Simulation summary

C6H8N2O2S [P21/c, #14]
functional: rVV10
atomic volume: 9.5 Å3/atom
experiment: volume = 9.71 Å³/atom (150 K, diffraction)

YPt2Zn9 [I41/amd]
functional: r2SCAN
enthalpy of formation: -0.45 eV per atom

BaSr2Ge3O9 [P-1]
functional: r2SCAN
Ba 5p PDOS per atom integrated over occupied states: 5.9
centroid of the occupied Ba 5p PDOS (E_VBM = 0): -10.39 eV
Ge 4s PDOS per atom integrated over occupied states: 0.5
centroid of the occupied Ge 4s PDOS (E_VBM = 0): -6.74 eV
Ge 4p PDOS per atom integrated over occupied states: 1.0
centroid of the occupied Ge 4p PDOS (E_VBM = 0): -3.62 eV

BaNiF6 [R-3m, #166], +4.5% biaxial strain in the (0001) plane
functional: HSE06
computed band gap: 4.07 eV

ordered SbSeBr0.5Cl0.5 [Cm, #8]
functional: PBEsol+D3(BJ)
electron effective mass: 0.36 m0

C21H15FO2 [P21]
functional: r²SCAN+rVV10
electron effective mass: 11.00 m0

Li2PbZnO4 [P2/m, #10]
functional: r²SCAN shifted to the HSE06 gap
computed optical absorption onset relative to E_g: 0.79 eV
lowest photon energy with direct absorption coefficient α_dir ≥ 10 μm⁻¹: 3.97 eV
α_dir(589 nm): 0.00 per μm
photovoltaic efficiency limit of a 0.5 μm film from direct optical transitions: 1.9 %

Sr2CaPd4As3 [P-4m2]
functional: r2SCAN
average Bader charge of Sr: 1.41 e
average Bader charge of Ca: 1.33 e
average Bader charge of Pd: -0.55 e
average Bader charge of As: -0.65 e

WSi2 (001)/SnSe (010) [Cmcm] stack
functional: r²SCAN+rVV10
remark: this method failed a lab check: work of separation
work of separation per unit area: 1.00 J/m^2

ordered BaSe0.25Te0.75 [Pmmm, #47]
functional: PBEsol
bulk modulus K: 34 GPa

MnFe3Ni8 [F222, #22], molybdenum on the iron site (next to 12 Ni), 1 in 9
functional: r2SCAN
a-axis length: 4.984 Å
b-axis lattice constant: 7.203 Å
c lattice constant: 15.01 Å
average nearest-neighbor distance at the 12-coordinate dopant site: 2.532 Å
volume change per atom: 0.879 %

Mg2V3O8 [C2/m, #12], (3 1 -1)-oriented surface, O termination above O and VO
functional: r²SCAN+U
average surface formation energy: 0.85 J/m^2
occupied surface-state level above the bulk VBM: 0.35 eV
average isotropic surface stress (positive = tensile): 1.4 N/m